Simulation summary

We ran PBEsol+U on triclinic CuZnP$_{2}$O$_{7}$ (#1) and found that its magnetic moment is 0.1 Bohr magnetons per atom. When Cs2LiVS4 (Fddd) is calculated with r2SCAN+rVV10, the energy above the convex hull is 19 meV atom⁻¹, the atomization energy per atom is 3.95 eV/atom and the theoretical density is 3.18 g/cc. When rhombohedral TaAg$_{3}$SSe$_{3}$ (#160) is calculated with r2SCAN+D3(BJ)-ATM+SOC, the V/N is 29 Å3/atom. We ran r2SCAN+rVV10 with HSE06 band edges on the pyrite-type PdAs$_{2}$(110)/zircon-type CaCrO$_{4}$(101) contact (remark: this method failed a lab check: a barrier's change between two metals on one substrate) and found that its φ$_{Bn}$ is 0.49 eV and its φ$_{Bp}$ is 3.07 eV. When tetragonal NiVSrAs$_{2}$ (#119) is calculated with r²SCAN, the formation enthalpy is -0.8 eV/atom. We ran r²SCAN on tetragonal In$_{8}$FeY$_{2}$ (#123) and found that its maximum local spin magnetic moment μ$_{spin}$ within a sphere is 2.56 μ_B. As measured, Cs3Bi2Br9 (P-3m1) has an optical gap of 2.66 eV (powder, diffuse reflectance). We ran vdW-DF-cx on Cs3Bi2Br9 (P-3m1) and found that its calculated direct band gap is 2.611 eV. When Sr2ZnO2BrCl (I4mm) is calculated with r²SCAN, the principal EFG component V$_{zz}$ at the Cl site is 0.51 ×10²¹ V/m², the EFG asymmetry parameter η at the Cl site is 0.00, the absolute value of the nuclear quadrupole coupling constant of chlorine is 1.00 MHz and the highest Cl NQR frequency is 0.500 MHz. We ran PET-OMat-S (machine-learned potential) on monoclinic InAl$_{2}$GaCo$_{3}$ (#12) and found that its V/N is 14 Å3/atom. When tetragonal IrGaO$_{4}$ (#109) is calculated with r²SCAN, the shear modulus is 106 GPa, the Young's modulus is 277 GPa, the negative ratio of transverse to axial strain is 0.31, the theoretical density is 8.75 g/cc, the bulk modulus −V(∂P/∂V) is 239 GPa and the universal elastic anisotropy index is 1.7. We ran r²SCAN on the cubic ZnMn$_{2}$Li(100) surface (#216) and found that its E$_{surf}$ is 1.3 J m⁻². When CdZnSe2 (alloy, F-43m) is measured, the band gap is 2.1 eV (experimental value quoted from Adachi's 2009 compilation). We ran r²SCAN on CdZnSe2 (I-42d) and found that its calculated E$_{gap}$ is 1.4 eV.